Simulation summary

## CdGaAlSSe3 (space group No. 1)
PBEsol results
lowest optical phonon at the zone centre (negative if imaginary): 64.36 cm⁻¹
mean electronic relative permittivity: 6.673
long-wavelength refractive index (mean over directions): 2.583

## SbSe2 (space group No. 12)
r2SCAN+D4 results
net moment: 0.00 μB per atom

## SrCaTe2 (space group No. 166)
r2SCAN+rVV10 and r2SCAN results
electron Frohlich coupling: 1.25
electron polaron binding: 31 meV
electron polaron mass: 0.46 m_e
hole Frohlich coupling: 1.39
hole polaron binding: 34 meV
hole polaron mass: 0.68 m_e

## Co3Ru3Al5Ge (space group No. 65), 2:2 superlattice
v2-sregTM results
density of states within about 0.4 eV of the Fermi level: 0.513 states/eV per atom
spin polarisation near the Fermi level: 11.09 %
largest spin moment on one atom: 0.326 μB

## melt-quenched amorphous aluminum-silicon-oxygen (25 at.% Al, 12.5 at.% Si and 62.5 at.% O), fluorine at the oxygen position (F_{O}), average over sites
HSE06 results
remark: this method failed its lab check; a learned potential made the glass; HSE06 spreads holes too much in silica
transition level above valence band (0/-1): 3.46 eV
transition level below conduction band (0/-1): 2.28 eV
transition level above valence band (+1/-1): 4.11 eV
transition level below conduction band (+1/-1): 1.63 eV

## Nb4N5 (space group No. 87)
r²SCAN results
shear modulus: 171 GPa
Young's modulus: 429 GPa

## F-43m GaAs(110) on Fm-3m Rb2S(110), fit 2
r2SCAN+rVV10 results
work of separation: 0.475 J/m²
shortest distance across: 2.30 Å
interface dipole: 2.38 eV

## Ca5Ag3 (space group No. 193)
r²SCAN results
mean Bader charge (Ca): 1.23 e
mean Bader charge (Ag): -2.05 e

## NpTa4O12 (space group No. 139)
r2SCAN shifted to the HSE06 gap results
onset of direct absorption at 1 per μm: 3.60 eV
theoretical onset above band gap: 0.04 eV
onset of direct absorption at 10 per μm: 4.76 eV
direct absorption at 589 nm: 0.00 per μm
efficiency of an ideal solar cell 0.5 μm thick by direct absorption: 0.8 %

## K2Na(CO3)(HCO3)·2H2O (space group Pnma), (001) surface, ending in H over 2 O, from the bulk band edges
r2SCAN+rVV10 results
surface electron affinity: 1.40 eV

## Sc3Pd2Si3 (space group Cmcm)
r²SCAN results
mean interband ε2 from 800 to 2500 nm: 30

## La2Ag (space group No. 139)
r²SCAN results
elastic constant (C11): 61.0 GPa
elastic constant (C12): 23.8 GPa
elastic constant (C13): 27.4 GPa
elastic constant (C33): 52.4 GPa
elastic constant (C44): 25.2 GPa
elastic constant (C66): 18.4 GPa

## V2Se3 (space group No. 12)
r²SCAN results
Curie Weiss temperature: -514 K

## FeAl (space group No. 123)
r²SCAN results
largest atomic moment: 2.46 μB
magnetisation: 0.00 T
size of the spin polarisation at Fermi level: 0.00 %
lead of parallel spins over the best other order: -111 meV per magnetic atom
experiment: FeAl (Pm-3m): ordered moment 0 μB (for Fe)

## Ru2CrGe (space group No. 123)
r²SCAN results
net moment: 0.00 μB per atom

## Ti2As (space group No. 139)
optB88-vdW results
density of states within about 0.2 eV of the Fermi level: 0.732 states/eV per atom

## breathing pyrochlore LiInCr4O8
HSE06 results
sizes of the largest moments within atomic spheres (Cr): 2.45 μB

## TaSi (space group No. 62)
r²SCAN results
energy of formation: -0.42 eV per atom

## Sr2CaAg6 (space group No. 191)
r²SCAN results
electrons per atom (filled shells, Ag 4d): 9.9
band centre from the Fermi level (filled shells, Ag 4d): -4.92 eV

## MgZnTe2 (space group No. 33)
r2SCAN+rVV10 results
electron density of states mass: 0.17 m_e
effective density of conduction states at 300 K: 1.7e+18 per cm³
distance to the next conduction band: 0.16 eV
hole mass: 1.0 m_e
hole density of states mass: 1.4 m_e
effective density of valence states at 300 K: 3.9e+19 per cm³

## AgMnTe2 (space group No. 72)
HSE06 results
theoretical gap of one spin: 2.07 eV

## BaAl2Ge2 (space group I4/mmm)
SevenNet-l3i5 (machine-learned potential) results
remark: doubtful: it relaxed to a cell whose proportions differ from the given one's by over 8%
energy of formation: -0.41 eV per atom

## Ag2F(01-11) (P-3m1)/ScSe(100) (Fm-3m) interface
r2SCAN+rVV10 results
work of separation: 1.66 J/m²
shortest distance across: 1.92 Å
contact potential: 1.62 eV

## CaCuSb (space group No. 194), hole-type charge carriers
HSE06 + spin-orbit coupling results
Seebeck coefficient at 300 K (doping 1e+18 per cm³): 114 μV/K
Seebeck coefficient at 300 K (doping 1e+19 per cm³): 90 μV/K
Seebeck coefficient at 300 K (doping 1e+20 per cm³): 35 μV/K